DFT results

r²SCAN+U gives MgMnSnF6 [P312] a Curie Weiss temperature of -0.62 K.
r²SCAN+U gives LiFe(HPO3)2 [I-42d] a Curie Weiss temperature of -53 K.
DFT-r2SCAN predicts that SrCa7Mn7TiO24 [R3m] has a Curie Weiss temperature of -471 K.
DFT-r2SCAN gives Gd(SO4)(OH) [P2_1/c] a Curie Weiss temperature of -2.0 K.
DFT-r2SCAN predicts that AgNiPd2O6 [C2/m] has a Curie Weiss temperature of -5.3 K.
r²SCAN+U gives potassium manganese chloride (KMnCl3) [Pnma] a Curie Weiss temperature of 10 K. As measured, KMnCl3 (tetragonal) has a Curie-Weiss temperature of -122 K.
r²SCAN+U gives buetschliite-type K2Mn(SeO3)2 a Curie Weiss temperature of -29 K. Measurements on K2Mn(SeO3)2 (R-3m) find a Curie-Weiss temperature of -25.7 K (along c, from the magnetic susceptibility, on a single crystal).
DFT-r2SCAN predicts that Ti3NbGa2 [P-3m1] has a Curie Weiss temperature of 53 K.
r²SCAN+U gives K3V2MoO8 [P-3m1] a Curie Weiss temperature of -92 K.
DFT-r2SCAN predicts that Ta2Cr3Co [R-3m] has a Curie Weiss temperature of 516 K.
r²SCAN+U gives Rb3Zn2NiF9 [P-3m1] a Curie Weiss temperature of -9.5 K.
r²SCAN+U gives Ni3MoO4(TeO3)2 [P2_12_12_1] a Curie Weiss temperature of -12 K.